First-principles data

Calculations on CaMnTe2 in P-3m1 with r2SCAN+rVV10 yield a mean atomic volume of 28.2 Å³/atom.
Calculations on WMg₃N₄ in #12 with r2SCAN yield a mean atomic volume of 12.1 Å³/atom.
With r2SCAN, we obtain for Al₆CuBa in #123 a mean atomic volume of 20.4 Å³/atom.
Calculations on AlLi₄SbO₆ in #5 with r2SCAN yield a mean atomic volume of 8.9 Å³/atom.
Calculations on NbMg in #166 with r2SCAN yield a mean atomic volume of 19.2 Å³/atom.
Calculations on HfAg₂F₆ in #14 with r2SCAN yield a mean atomic volume of 16.9 Å³/atom.
Calculations on Zn₆IrCa₂ in #164 with r2SCAN yield a mean atomic volume of 17.7 Å³/atom.
With r2SCAN, we obtain for AlScPAs in #115 a mean atomic volume of 24.4 Å³/atom.
With r2SCAN+rVV10, we obtain for Hg₂BrF in #8 a mean atomic volume of 26.0 Å³/atom.
Calculations on TiRh2 in Cmmm (-0.5% biaxial strain in the (001) plane) with BEEF-vdW yield a mean atomic volume of 14.6 Å³/atom.
With r2SCAN, we obtain for AgSc₄ in #139 a mean atomic volume of 23.2 Å³/atom.
Calculations on SnIn₂S in #122 (+3% biaxial strain in the (001) plane) with MACE-MPA-0+D3(BJ) (machine-learned potential) yield a mean atomic volume of 31.0 Å³/atom.
Calculations on Al₄CuNi₂Co in #47 with HSE06 yield a mean atomic volume of 11.9 Å³/atom.
With r2SCAN, we obtain for GaLaCaGe in #38 a mean atomic volume of 26.5 Å³/atom.
With r2SCAN, we obtain for MnK₂Se₂ in #72 a mean atomic volume of 30.1 Å³/atom. When it is measured, the volume is 30.44 Å³/atom (diffraction).
Calculations on InCd₂Ca₃ in #65 with r2SCAN yield a mean atomic volume of 27.9 Å³/atom.
With r2SCAN+rVV10, we obtain for Cd₆Te₅S in #113 a mean atomic volume of 32.8 Å³/atom.
Calculations on NiSn in Pm-3m with LAK yield a mean atomic volume of 16.7 Å³/atom. In experiments on NiSn (P63/mmc), the volume is 18.18 Å³/atom (diffraction).
With r2SCAN+rVV10, we obtain for Zn₃FeLu₄ in #123 a mean atomic volume of 19.4 Å³/atom.
With r2SCAN+U, we obtain for PtCuO₂ in #47 a mean atomic volume of 11.9 Å³/atom.
With GFN1-xTB (tight binding), we obtain for AlGa₂PAs₂ in #119 (+0.8% biaxial strain in the (001) plane) a mean atomic volume of 22.8 Å³/atom.
With PBEsol, we obtain for In₄RhIrSr₂ in #38 a mean atomic volume of 23.4 Å³/atom.
With rev-vdW-DF2, we obtain for RhInF₆ in #148 a mean atomic volume of 13.0 Å³/atom.
With r2SCAN, we obtain for TiHfPb₂O₆ in #44 a mean atomic volume of 14.2 Å³/atom.
Calculations on PdScLiGe in #216 with PET-OMat-S (machine-learned potential) yield a mean atomic volume of 15.6 Å³/atom.
Calculations on Sn₂Zr₃Sc in #115 with AM05 yield a mean atomic volume of 22.3 Å³/atom.
With r2SCAN+SOC, we obtain for Mo6RuAl in Pm-3 a mean atomic volume of 15.2 Å³/atom.
Calculations on Zr₂SiAsTe₂ in #115 (+0.75% biaxial strain in the (001) plane) with BEEF-vdW yield a mean atomic volume of 24.4 Å³/atom.
With r2SCAN, we obtain for a substitutionally disordered alloy of Ca₀.₇₅Y₀.₂₅Mo₆S₈ in #148 a mean atomic volume of 18.6 Å³/atom.
Calculations on GaNiRuMn in #216 with SevenNet-0 (machine-learned potential) yield a mean atomic volume of 12.9 Å³/atom.
Calculations on Al₃Pt₄La₂Si in #115 with r2SCAN yield a mean atomic volume of 19.2 Å³/atom.
Calculations on Cd3HgTe4 in Fmm2 with Stillinger-Weber (force field) yield a mean atomic volume of 33.9 Å³/atom.